{"formula": "orthorhombic BaMg₂BiSb", "sg": "Pnma", "case": "wavelength: 980, thickness: 1000, diameter: 20, bias: 1, gap: HSE06, bands: hse06", "xc": "HSE06, with r²SCAN's spin-orbit correction", "calculated absorber energy bandgap (Eg) in the photodiode [eV]": 0.76}
{"formula": "Rb2YUS4", "sg": "P2/m", "xc": "r²SCAN+rVV10", "per-atom electron population of the occupied Rb(4p) states": 6.0, "centre of gravity of the occupied Rb 4p states with respect to the Fermi energy [eV]": -12.56, "per-atom electron population of the occupied Y(4d) states": 1.7, "per-atom electron population of the occupied U(6d) states": 2.0, "per-atom electron population of the occupied U(5f) states": 3.1, "centre of gravity of the occupied U 5f states with respect to the Fermi energy [eV]": -0.47}
{"formula": "orthorhombic Rb₃BrCl₆", "sg": "Pbam", "xc": "r²SCAN+rVV10", "zz component of the Br electric-field-gradient tensor in its principal axis system [×10²¹ V/m²]": -105, "(Vxx − Vyy)/Vzz at the Br site": 0.09, "Br quadrupolar coupling constant CQ (absolute value) [MHz]": 787, "Br NQR frequency ν_NQR (highest line) [MHz]": 394}
{"formula": "orthorhombic In₄GaP₄Bi", "sg": "Imm2", "xc": "DFT-HSE06", "remark": "without LO-TO splitting", "highest optical phonon frequency at Γ [cm⁻¹]": 334}
{"formula": "CuAlHfS4", "sg": "Imma", "case": "at 300 K", "xc": "DFT-r2SCAN", "median heat-carrier MFP [nm]": 88, "v_median of heat-carrying phonons [km s⁻¹]": 2.6, "median lifetime of heat-carrying phonons [ps]": 28}
{"formula": "La3RhGa", "sg": "C2/m", "xc": "DFT-r2SCAN", "shortest Ga–Ga bond length [Å]": 2.62, "minimum La–Rh interatomic distance [Å]": 2.71}
{"formula": "orthorhombic Nb₆Cr₅Al", "sg": "Immm", "xc": "DFT-r2SCAN", "calculated VBM–CBM gap [eV]": 0.00}
{"formula": "amorphous Zn79Si21 oxide", "xc": "r²SCAN+rVV10", "remark": "a learned potential made the glass; this method failed its lab check; its conductivities tend to be low", "thermal conductivity at 100 K from Allen-Feldman theory [W/(m K)]": 0.421, "thermal conductivity at 150 K from Allen-Feldman theory [W/(m K)]": 0.528, "thermal conductivity at 200 K from Allen-Feldman theory [W/(m K)]": 0.596, "thermal conductivity at 250 K from Allen-Feldman theory [W/(m K)]": 0.642, "thermal conductivity at 400 K from Allen-Feldman theory [W/(m K)]": 0.715, "thermal conductivity at 500 K from Allen-Feldman theory [W/(m K)]": 0.739}
{"formula": "monoclinic K₃AcPu₂S₆", "sg": "C2/m", "xc": "r²SCAN+rVV10", "hole effective density of states (Nv) at 300 K [cm⁻³]": 1.9e+20, "energy separation to the next valence band of the same spin [eV]": 0.00, "E_VBM − E_VBM(opposite spin) [eV]": 1.71}
{"formula": "cubic Mg(IO₃)₂", "sg": "Pa-3", "xc": "DFT-r2SCAN", "net magnetization [μB/atom]": 0.00}
{"formula": "Ta2MoW3", "sg": "Cmmm", "xc": "MACE-MPA-0 (machine-learned potential)", "volume per atom [Å³ per atom]": 16.7}
{"formula": "monolayer bismuth triiodide stacked on monolayer BiClTe", "xc": "r²SCAN+rVV10 with HSE06 band edges", "remark": "this method failed a lab check: barrier for holes", "VBM of BiClTe relative to BiI₃ [eV]": 0.843}
{"formula": "two-layer pseudowollastonite (CaSiO₃)", "xc": "DFT-r2SCAN", "B0 [GPa]": 89, "observed": "bulk modulus 81 GPa (single crystal, single-crystal XRD in diamond anvil cell to 10 GPa)"}
{"formula": "orthorhombic Fe₃Co₃Ga₂", "sg": "Pmmm", "xc": "DFT-r2SCAN", "ε1 at 633 nm": -2.2, "imaginary relative permittivity (2nk) at 633 nm": 22}
{"formula": "B2 LiHg", "xc": "DFT-r2SCAN", "ε1 at 633 nm": -16, "imaginary relative permittivity (2nk) at 633 nm": 16}
{"formula": "rhombohedral AlSe", "sg": "R3m", "xc": "DD-RSH-CAM with spin-orbit coupling", "calculated smallest vertical gap relative to the band gap Eg, both from DD-RSH-CAM [eV]": 1.05}